Q: What does r²SCAN give for ErPdGe in Imm2?
A: The bulk modulus B is 113 GPa.

Q: What does r²SCAN give for LiSrO in P4/nmm?
A: The bulk modulus B is 46 GPa.

Q: What does r²SCAN+U give for tetragonal CuFe2O4 in I41/amd?
A: The bulk modulus B is 172 GPa.

Q: What does r²SCAN give for Y₄Sc₃ in I4/mmm?
A: The bulk modulus B is 44 GPa.

Q: What does r²SCAN give for Zn₆Mn₅Ge₂SiN₁₄ in P1?
A: The bulk modulus B is 165 GPa.

Q: What does r²SCAN give for CaLaPdCu in Amm2?
A: The bulk modulus B is 53 GPa.

Q: What does r²SCAN give for RhGeF6 in P-1?
A: The bulk modulus B is 39 GPa.

Task: estimate the SOGGA result for TiSiC2 in P-4m2.
Answer: bulk modulus B 192 GPa

Q: What does r²SCAN+rVV10 give for AgHg₂AlSe₄ in I4̄2m?
A: The bulk modulus B is 56 GPa.

Task: estimate the r²SCAN result for YCoIr₂Ga₄ in R3̄m.
Answer: bulk modulus B 133 GPa

Q: What does r²SCAN give for YRhGe in Pnma?
A: The bulk modulus B is 127 GPa.

Q: What does r²SCAN give for Gd2Co7-type La₂Ni₇?
A: The bulk modulus B is 131 GPa.

Task: estimate the r²SCAN result for BaSc₄SnSbTe₄ in P2/m.
Answer: bulk modulus B 40 GPa

Task: estimate the r²SCAN result for alpha-LiSiON.
Answer: bulk modulus B 112 GPa

Q: What does r²SCAN give for BiGa₃(BO₃)₄ in R32?
A: The bulk modulus B is 192 GPa.

Task: estimate the r²SCAN result for PdGaCrO₆ in P4₂nm.
Answer: bulk modulus B 233 GPa

Task: estimate the r²SCAN result for LaIr2Zn5 in Immm.
Answer: bulk modulus B 76 GPa

Q: What does r²SCAN give for Sr₃In₂Ga₂ in C2/m?
A: The bulk modulus B is 36 GPa.

Q: What does r²SCAN give for Ga₅V₄O₁₆(PO₄)·H₂O in P1?
A: The bulk modulus B is 16 GPa.

Task: estimate the r²SCAN result for ScZr₂Pt₂ in P4/mbm.
Answer: bulk modulus B 149 GPa

Q: What does HSE give for TiTaRe₂ in Pmmm?
A: The bulk modulus B is 278 GPa.

Q: What does r²SCAN give for Mg₁₇PtAl₁₁ in Cm?
A: The bulk modulus B is 58 GPa.

Q: What does MACE-MPA-0 (machine-learned potential) give for RuAl₇ in P2/m?
A: The bulk modulus B is 104 GPa.

Task: estimate the r²SCAN+rVV10 result for InSe3 in P1.
Answer: bulk modulus B 20 GPa

Task: estimate the r²SCAN+rVV10 result for TlOs2O2Br4 in Cmmm.
Answer: bulk modulus B 56 GPa

Measurements on Na2O (Fm-3m) find a bulk modulus of 55.6 GPa (synchrotron powder X-ray diffraction in a diamond anvil cell).
Q: What does r²SCAN give for antifluorite sodium oxide?
A: The bulk modulus B is 53 GPa.

As measured, NiBr2 (R-3m) has a bulk modulus of 26.8 GPa.
Task: estimate the LDA result for NiBr2 in Pa-3 (remark: not the ground state; doubtful).
Answer: bulk modulus B 96 GPa

Q: What does PET-MAD-S 1.6 (machine-learned potential) give for W₃VC₄ in Amm2?
A: The bulk modulus B is 310 GPa.

Q: What does GGA-PBEsol give for LaCu2BiO2Se2 in P4mm?
A: The bulk modulus B is 86 GPa.

Task: estimate the r²SCAN result for LaTiGe in P4/nmm.
Answer: bulk modulus B 64 GPa

Task: estimate the r²SCAN result for Au₂Ga₂Al in P6₃/mmc.
Answer: bulk modulus B 105 GPa

Task: estimate the r²SCAN+rVV10 result for KNdS₂ in R3̄m.
Answer: bulk modulus B 45 GPa